Benchmark for RuIn3 (P42/mnm)

Heat capacity at 300 K: calculated: DFT (r2SCAN) 96.8 J/(K mol RuIn3) | lab: 100 J/(mol K) (heat capacity, single crystal, 300 K, specific heat)
Lattice constant a: calculated: DFT (r2SCAN) 7.022 Å; PBE0 7.005 Å; DFT (PBE) 7.085 Å; B3LYP 7.111 Å; SCAN 6.985 Å; DFT (PBEsol) 6.979 Å; vdW-DF2 7.313 Å; r2SCAN+rVV10 6.998 Å; LAK 7.156 Å; MS2 6.988 Å; DFT (LDA) 6.915 Å; r2SCAN+D3 6.996 Å; revTPSS 6.984 Å; hybrid DFT (HSE06) 7.007 Å | lab: 6.995 Å (powder X-ray diffraction); 7.003 Å (diffraction)
Lattice constant c: calculated: revTPSS 7.193 Å; RPBE 7.438 Å; HSE06+D3 7.125 Å; hybrid DFT (HSE06) 7.267 Å; vdW-DF3-opt2 7.291 Å; DFT (r2SCAN) 7.299 Å; DFT (PBE) 7.361 Å; BLYP 7.576 Å; DFT (LDA) 7.172 Å; PBE0 7.266 Å; MS2 7.237 Å; DFT (PBEsol) 7.234 Å; SCAN 7.272 Å; r2SCAN0 7.236 Å | lab: 7.247 Å (diffraction)
Debye temperature: calculated: r2SCAN+D3 302 K; hybrid DFT (HSE06) 309 K; PBE+D3 293 K; SCAN 302 K; DFT (r2SCAN) 299 K; PBE0 312 K; rev-vdW-DF2 287 K; DFT (LDA) 303 K; revPBE+D3 297 K; DFT (PBEsol) 297 K; SevenNet-0 (machine-learned potential) 163.2 K; r2SCAN0 320 K; DFT (PBE) 283 K; LAK 287 K | lab: 258 K (single crystal, calorimetric, specific heat)
Lattice thermal conductivity at 300 K: calculated: DFT (PBEsol) 4.075 W/(m K); PET-OMat-S (machine-learned potential) 3.281 W/(m K); DFT (r2SCAN) 3.8 W/(m K); Boltzmann equation in the hybrid HSE06, by the Boltzmann equation in HSE06 4.28 W/(m K); Boltzmann equation in the hybrid HSE06 4.28 W/(m K); Boltzmann equation in r2SCAN 3.77 W/(m K) | lab: 5.5 W/(m K) (thermal conductivity, 300 K, less the electrons' part, lattice part); 2 W/(m K) (thermal conductivity, polycrystal, 290 K, steady state)